Calculated properties

Within HSEsol, cinnabar-type mercury selenide (remark: without LO-TO splitting) is found to have a highest phonon wavenumber at q = 0 (without LO–TO splitting) of 230 1/cm. Experimentally, HgSe (F-43m) has a highest zone-centre phonon of 133 cm⁻¹ (90 K, Raman scattering). Within r2SCAN+rVV10, a film of Pna21 BiInO3(100) on Pm-3m KZnF3(110) is found to have a separation work of 1.69 J/m², a minimum distance across the interface d_min of 1.97 angstrom and a dipole-induced potential shift at the interface of -0.46 eV. Within r2SCAN, Sc2CrZrS6 (scandium chromium zirconium sulfide) in R3 is found to have a B/G of 2.90, a longitudinal wave speed cL of 5.93 km/s, a transverse sound velocity of 2.88 km/s, an average sound velocity of 3.24 km/s, a ΘD of 352 K and a κph,min of 0.87 W m-1 K-1. Ca3Cu2Zn2As4 (calcium copper zinc arsenide) in P-3m1 was studied in r2SCAN, where its F_vib(50 K) equals 28 meV/atom, its F_vib(100 K) equals 24 meV/atom, its F_vib(200 K) equals 4 meV/atom, its F_vib(298 K) equals -27 meV/atom, its F_vib(600 K) equals -166 meV/atom and its F_vib(1000 K) equals -410 meV/atom. Within r2SCAN, Bi5Cu4S10 (bismuth copper sulfide) in C2/m is found to have a mean Bader effective charge QB of Bi of 1.31 e, a mean Bader effective charge QB of Cu of 0.58 e and a mean Bader effective charge QB of S of -0.89 e. Bi2ZnF11 (bismuth zinc fluoride) in Ibam was studied in r2SCAN, where its ΔHf equals -2.1 eV atom⁻¹. Within r2SCAN, intermetallic La2MgSn9 in P4/mmm is found to have an average volume per atom of 27 Å³ per atom. Within SevenNet-l3i5 (machine-learned potential), InAl3PSb3 in R3m is found to have an average volume per atom of 29 Å³ per atom. Mg3Zn3SnO8 (magnesium zinc tin oxide) in C2/m was studied in PBEsol (remark: without LO-TO splitting), where its highest phonon wavenumber at q = 0 (without LO–TO splitting) equals 594 1/cm. intermetallic Zr2Zn2Ga in P4/mbm was studied in r2SCAN, where its ε″ (interband, 3 eV) equals 13 and its ε″ (interband, 5 eV) equals 12. Ba3CaTe4 in Cmmm (-2% biaxial strain in the (001) plane) was studied in GLLB-SC, where its calculated direct band gap equals 2.981 eV. intermetallic Sc5Ni6Al in Immm was studied in r2SCAN, where its Sc 3d partial density of states at the Fermi level per eV per Sc atom equals 0.49, its Ni 3d partial density of states at the Fermi level per eV per Ni atom equals 0.46 and its Al 3p partial density of states at the Fermi level per eV per Al atom equals 0.43. An Y–Sc defect pair (Y_Hf–Sc_Hf) in ordered Hf0.5Zr0.5O2 in Pc (an ordered alloy) was studied in HSE06 (remark: the host may rearrange around Sc_Hf–Y_Hf(+1); the host may rearrange around Sc_Hf(+1)), where its Eb (Sc_Hf⁺ + Y_Hf⁰ -> (Sc_Hf–Y_Hf)⁺, positive means attraction) equals 0.67 eV. CoNi2Rh in I4/mmm was studied in r2SCAN, where its net magnetization equals 1.15 T and its spin polarization ratio at the Fermi level equals -61 %. Within r2SCAN+rVV10, a film of P63/m Ba4Ta2O9(10-10) on C2/m Al2O3(100) is found to have a separation work of 0.499 J/m², a minimum distance across the interface d_min of 1.93 angstrom and a dipole-induced potential shift at the interface of -2.33 eV. Rb2TiSe3 (rubidium titanium selenide) in Cmcm was studied in HSE06, where its calculated band gap equals 1.7 eV. Within r2SCAN, intermetallic Li3Cu4Ga2 in P-3m1 is found to have an ε″ (interband, 0.5 eV) of 100, an ε″ (interband, 0.75 eV) of 39, an ε″ (interband, 1 eV) of 21, an ε″ (interband, 1.25 eV) of 14, an ε″ (interband, 1.5 eV) of 9.4 and an ε″ (interband, 2 eV) of 3.2. Within r2SCAN+rVV10, a film of Fd-3m Ti2C(100) on Fd-3m LiZn(100) is found to have a separation work of 2.54 J/m², a minimum distance across the interface d_min of 2.01 angstrom and a contact potential Vc of 0.509 eV. The (11-20) surface of ZnTe in P63mc was studied in r2SCAN+rVV10, where its γ_surf equals 0.4 J/m². In experiments on ZnTe (F-43m), the surface energy is 0.56 J/m² ((110) face, fracture energy, fracture experiments). intermetallic SrAg5In2 in Immm was studied in r2SCAN, where its unscreened Drude plasma frequency ħω_p equals 5.58 eV, its minimum unscreened ħω_p over polarizations equals 5.07 eV, its position of the lowest plasmon resonance equals 7.33 eV, its Q_LSP (−ε′/ε″) at 633 nm equals 1.5, its solar energy absorption of an opaque layer equals 24 % and its daylight transmittance of a 10 nm film equals 37 %. W2Ni21B6 in Fm-3m was studied in r2SCAN, where its ε″ (interband, 3 eV) equals 15 and its ε″ (interband, 5 eV) equals 7.7. intermetallic LaPt2Ga in Pnma was studied in r2SCAN, where its mean ε2 over 800–2500 nm (interband only, no Drude term) equals 31. indium(III) selenide in R3m (no spin) was studied in r2SCAN+rVV10, where its calculated lowest direct bandgap equals 1.13 eV. As measured, In2Se3 (alpha, 3R rhombohedral, R3m) has a band gap of 1.42 eV (single crystal, UV-vis absorption). Within r2SCAN, LaIrGe (lanthanum iridium germanide) in P63/mmc is found to have a product of resistivity and electron mean free path along the c direction of 15.32 10⁻¹⁶ Ω m². Within HSE06, Li on Zn's site in Zn2TeSe in P3m1 (site 1a at 0 0 0) is found to have a (0/-) CTL above the VBM of 0.08 eV and a (0/-) CTL below the CBM of 1.42 eV. Within r2SCAN+rVV10, KBaZnAlTe4 in I222 is found to have a calculated band gap of 1.9 eV. Within r2SCAN, intermetallic HfRu6Al5 in Immm is found to have a Hf 5d partial density of states at the Fermi level per eV per Hf atom of 0.19, a Ru 4d partial density of states at the Fermi level per eV per Ru atom of 1.30 and an Al 3p partial density of states at the Fermi level per eV per Al atom of 0.17. Conduction electrons in SrSnSiS4 in P21/m was studied in r2SCAN + spin-orbit coupling, where its highest power factor normalised by the relaxation time at 300 K equals 11 ×10¹⁰ W/(m K² s), its highest power factor normalised by the relaxation time at 600 K equals 20 ×10¹⁰ W/(m K² s) and its highest power factor normalised by the relaxation time at 900 K equals 27 ×10¹⁰ W/(m K² s). Within r2SCAN, MgTiTeO6 in P-31c is found to have an average on-site force constant of Mg of 95 N/m, an average on-site force constant of Ti of 354 N/m, an average on-site force constant of Te of 754 N/m and an average on-site force constant of O of 241 N/m. Within r2SCAN, ZnSnAsP in Cc (at 300 K) is found to have an ω at 50% κph accumulation (100 nm grains) of 62 1/cm and an ω at 90% κph accumulation (100 nm grains) of 122 1/cm. An As-site vacancy in Ti2Rh2SbAs in Pm (site 1b at 0.62 0.5 0.37) was studied in r2SCAN with HSE06 band edges (remark: further charges may be stable), where its N_unpaired (q = +1) equals 0.00, its N_unpaired (q = 0) equals 1, its N_unpaired (q = -1) equals 2 and its N_unpaired (q = -2) equals 3. Within r2SCAN+rVV10 with HSE06 band edges, R-3c GaF3(01-12) on top of Pbca HfO2(001), lattice match 2 is found to have a barrier height for holes going from the film to the substrate of -2.49 eV and a barrier height for electrons going from the substrate to the film of -0.737 eV.